With r²SCAN, we obtain for CaZrCo4P4 (space group P4/mmm) a quadrupole coupling size (Zr) of 17.3 MHz, a highest NQR line (Zr) of 5.19 MHz, a field gradient Vzz (Co) of -2.09 ×10²¹ V/m², a field gradient's asymmetry (Co) of 0.55, a quadrupole coupling size (Co) of 21.2 MHz and a highest NQR line (Co) of 4.41 MHz.
Calculations on monoclinic Na4Li5B3O9 (space group C2/c, no. 15) with r²SCAN yield an electron Frohlich coupling of 3.78, an electron polaron binding of 219 meV, an electron polaron mass of 1.4 m_e and a mean longitudinal polar phonon of 55 meV.
With PBEsol+D3, we obtain for cubic Cu3AsS4 (space group P-43m, no. 215) (biaxially strained by +0.8% in the (001) plane) a volume of 17.6 Å³ per atom. In the lab, unstrained Cu3AsS4 (Pmn21) shows a volume of 18.46 Å³/atom (diffraction).
Calculations on orthorhombic AuCuRb2F8 (space group Immm, no. 71) with r²SCAN yield a mean electron effective mass of 4.20 electron masses.
Calculations on cubic V4CuSe8 (space group F-43m, no. 216) with r²SCAN (remark: metallic, and in good metals electrons carry most of the heat) yield a bulk over shear modulus of 3.04, a longitudinal sound speed of 4.09 km/s, a transverse sound speed of 1.96 km/s, a mean sound speed of 2.20 km/s, a Debye temperature of 240 K and a minimum lattice thermal conductivity of 0.60 W/(m K).
With r²SCAN, we obtain for trigonal Zn6PdIr2 (space group P-31m, no. 162) an electrons per atom (filled shells, Ir 5d) of 8.5, a band centre from the Fermi level (filled shells, Ir 5d) of -2.62 eV, an electrons per atom (filled shells, Pd 4d) of 9.6, a band centre from the Fermi level (filled shells, Pd 4d) of -3.31 eV, an electrons per atom (filled shells, Zn 3d) of 10 and a band centre from the Fermi level (filled shells, Zn 3d) of -7.71 eV.
Calculations on a random substitutional alloy of BeSe0.754Te0.246 (space group F-43m, no. 216) with HSE yield a computed band gap with spin-orbit coupling of 2.88 eV, a computed gap bowing of 1.22 eV and a bowing with spin-orbit coupling of 1.28 eV.
Calculations on NbPdCu2 (space group Pmmn) with r²SCAN yield a colour CIELAB (L*) of 79, a colour CIELAB (a*) of 1, a colour CIELAB (b*) of 2 and a colour CIELAB (C*) of 3.
Calculations on substitutional S on the Te site (S_{Te}) (next to 1 Bi and 5 Sn) in tetragonal BiSn4Te5 (space group I4/m, no. 87) (site fraction 1/15) with HSE (remark: doubtful: the cells may differ in a second way, such as a distortion that only some of them made, so their differences needn't come from the stated change) yield a density of states within about 0.4 eV of the Fermi level of 0.185 states/eV per atom.
With r2SCAN+U, we obtain for FeGeSbO6 (space group P42nm) a formation energy of -1.76 eV per atom.
With r²SCAN, we obtain for orthorhombic SnY2Si (space group Amm2, no. 38) a volume of 24.7 Å³ per atom.
Calculations on tetragonal AgNi2Sc2 (space group P4/mbm, no. 127) with r²SCAN yield a mean Bader basin volume (Sc) of 10.9 Å³, a mean Bader basin volume (Ni) of 18.4 Å³ and a mean Bader basin volume (Ag) of 22.6 Å³.